DFT results

We ran vdW-DF2 on KBiSe2 [R-3m] and found that its energy of formation is -0.86 eV per atom.
As measured, Pb3Zr5 (P63/mcm) has a formation enthalpy of -404 kJ/mol (by direct synthesis calorimetry). When hexagonal Pb₃Zr₅ [P6₃/mcm] is calculated with optB86b-vdW, the energy of formation is -0.29 eV per atom.